Experiments find that HfN (cF8, Fm-3m, 8 atoms per cell, powder, made by milling Hf in nitrogen) has a unit cell volume of 93 Å³. Experiments find that C6H5NCl2 (P21/c, Z = 4, 120 K, diffraction) has a unit cell volume of 659 Å³. Experiments find that BaYFeCuO5 (P4mm, Z = 1, powder XRD) has a unit cell volume of 115 Å³. Experiments find that Hf2Al (I4/mcm, Z = 4) has a unit cell volume of 247 Å³. Experiments find that ThO2 (fluorite type, Fm-3m, Z = 4) has a unit cell volume of 173 Å³. Experiments find that AgH4C6NO2 (P21/c, 56 atoms per cell, 110 K, diffraction) has a unit cell volume of 570 Å³. Experiments find that MgCo2 (C14, P63/mmc, 12 atoms per cell) has a unit cell volume of 163 Å³. Experiment gives H2C2O (Pca21, 120 atoms per cell, 293 K, diffraction) a unit cell volume of 1150 Å³.